Simulation summary

PBEsol run on α-Ga2O3 finished: bulk modulus B0 = 219 GPa [experimental value: bulk modulus = 220 GPa (powder, synchrotron X-ray diffraction in a diamond-anvil cell)]
r2SCAN run on tetragonal Co2CrRu (space group No. 123) finished: Cr 3d projected DOS at the Fermi level (states/eV per Cr atom) = 0.56, Co 3d projected DOS at the Fermi level (states/eV per Co atom) = 0.77, Ru 4d projected DOS at the Fermi level (states/eV per Ru atom) = 0.48
r2SCAN with HSE06 band edges run on rhombohedral O2RbSm (space group No. 166), Mg substituting for Sm, at the defect's most favorable μ limit (remark: further charges may be stable) finished: energy of defect formation with the Fermi level at the gap centre = 0.79 eV
r2SCAN+rVV10 run on AlSb, elements: Al and Sb finished: lowest Al–Sb antisite pair formation energy = 2.64 eV